Ca3Ge2O8Sr [Pm] | r2SCAN | direction-averaged hole mass mh (harmonic mean) 2.311 m_0
Sr3Pd6In2 [Im-3m] | r2SCAN | modulus of the palladium nuclear quadrupole coupling e²Qq/h 148 MHz | highest nuclear quadrupole resonance frequency of palladium 41.1 MHz | principal EFG component Vzz at the In site 18.1 ×10²¹ V/m² | indium electric field gradient (EFG) asymmetry parameter 0.00 | modulus of the indium nuclear quadrupole coupling e²Qq/h 338 MHz | highest nuclear quadrupole resonance frequency of indium 56.3 MHz
lead monosulfide (PbS) [R3m] | BEEF-vdW | calculated minimum direct energy gap 1.861 eV; vs experiment: PbS (rocksalt, Fm-3m): smallest direct gap 0.41 eV (300 K, direct)
Br6KNpTl2 [P21/c], Np-237 Moessbauer spectrometry | r2SCAN | Np isomer shift relative to NpAl2 29 mm/s
Pd6In2Te [P-62m] | r2SCAN | elastic stiffness constant C11 189 GPa | elastic stiffness constant C12 132 GPa | elastic stiffness constant C13 118 GPa | elastic stiffness constant C33 118 GPa | elastic stiffness constant C44 47.0 GPa
MoW [P4/nmm], 4 + 4 superlattice | OFR2 | density of states N(E) averaged over approximately EF ± 0.4 eV 0.565 states/eV per atom
Ba2O6SnZr [P4/mmm] | rigid-ion Morse (force field) (remark: without LO-TO splitting) | highest optical phonon frequency at Γ 846 cm^-1
yttrium monoaluminate (YAlO3) [R-3c], -1.2% biaxial strain in the (0001) plane | PBEsol | lowest q = 0 optical phonon frequency ν_opt (minus sign if imaginary) -54.41 cm^-1
La3Mg2Ga [Cmmm] | r2SCAN | elastic stiffness constant C44 36.9 GPa | elastic stiffness constant C55 35.2 GPa | elastic stiffness constant C66 11.5 GPa
BiMoO4F [C2/m], (11-1) surface, ending in O over Mo, O and 2 O, from the bulk band edges | HSE06 | CBM depth below vacuum 4.5 eV
HfS10Ti4 [P-3m1], +3% biaxial strain in the (0001) plane | HSE06+D3(BJ) | calculated minimum direct energy gap 1.050 eV
Cu(O2)F [C2221] | r2SCAN+rVV10 | total magnetic moment per atom 0.0 μB per atom
Ca2MoO6Zr [P21/c] | HSE06 | calculated energy band gap 1.6 eV
Au4LaMgSn2 [R-3m] | r2SCAN | average Bader charge of La 1.63 e | average Bader charge of Mg 1.64 e | average Bader charge of Au -1.02 e | average Bader charge of Sn 0.41 e
BNi2O6V [Pnma] | r2SCAN+U | calculated energy band gap 2.0 eV
C10H22Cl2N2O4 [P-1] | r2SCAN+rVV10 | effective mass of electrons at an angle of 9° to the crystallographic a axis 1.6 m_0 | effective mass of electrons (18° from the normal to the a–c plane) 2.5 m_0 | electron mass 9° off the ab-plane normal 13 m_0
InNbO4(010) covered by Ba2ZnN2(110) | r2SCAN+rVV10 with HSE06 band edges | valence band offset ΔEv (positive if lower in InNbO4) 2.51 eV | conduction band offset ΔEc (positive if lower in InNbO4) -1.18 eV
InLiSTe [I212121] | r2SCAN+rVV10 | shear modulus μ 15 GPa | Young modulus 40 GPa
GeLaRh [P21/c], neutral lanthanum vacancy (V_La), La-rich | r2SCAN | E_f 3.4 eV
Ba3GeO5 [P-43m] | PBEsol | Poisson's ratio νH in the Hill approximation 0.357 | longitudinal sound speed in the polycrystalline material 4.472 km s⁻¹ | shear sound speed (polycrystalline) 2.107 km s⁻¹ | θD from the mean sound velocity 265.8 K
RbK2CeCl6 [P21/c] | r2SCAN+U shifted to the HSE06 gap | long-wavelength refractive index 1.53 | electronic contribution to the dielectric constant 2.33 | optical constant n at 589 nm 1.54 | zero-frequency electronic birefringence Δn(0) 0.007 | optical birefringence at 589 nm 0.007 | constringence 63
S3SeSnZr [Pmn21] | r2SCAN+rVV10 | average phonon frequency of the Zr atoms 134 cm^-1 | average phonon frequency of the Sn atoms 124 cm^-1 | average phonon frequency of the Se atoms 147 cm^-1 | average phonon frequency of the S atoms 234 cm^-1
NbW6 [R-3m] | HSE12s | lowest q = 0 optical phonon frequency ν_opt (minus sign if imaginary) 147.2 cm^-1
Pt2W [Immm] | r2SCAN | Re(ε) at 633 nm 8.0 | imaginary part of the relative permittivity at 633 nm 26
Heusler MnPd2Sb | r2SCAN | μ_0M_s 0.78 T | degree of spin polarisation at the Fermi energy -8 %; vs experiment: saturation moment per atom 1.1 μB (powder)
Rh2ZnTe [P4/nmm], (001) surface | r2SCAN | E_surf 0.1 J m⁻²
Nb2Re5W [Imm2] | r2SCAN | average volume per atom 16 Å3/atom
In4PdZn [P4/mmm] | LDA (remark: doubtful: it includes the strain energy of another functional's geometry) | ΔEf -0.2 eV atom⁻¹
CoSe [P63/mmc] | PBEsol | ρλ product along [001] 5.769 10⁻¹⁶ Ω m²
Ge7Rh2Y3 [Cmmm] | r2SCAN | unscreened free-electron (Drude) plasma energy 4.18 eV | smallest principal value of unscreened ħω_p 2.78 eV | lowest volume plasmon energy Ep 16.24 eV | plasmonic FOM (−Re ε/Im ε) at 633 nm 0.02 | solar-weighted absorptance of an optically thick sample 40 % | visible transmittance T_vis at a film thickness of 10 nm 20 %
Cr2FeSe4 [C2/m] | r2SCAN | me* 11.00 m_0
Ga5Ir6Mg [Cmmm] | r2SCAN | Fermi-level DOS projected onto Ir 5d orbitals (per eV per Ir atom) 0.17 | Fermi-level DOS projected onto Ga 4s orbitals (per eV per Ga atom) 0.007 | Fermi-level DOS projected onto Ga 4p orbitals (per eV per Ga atom) 0.050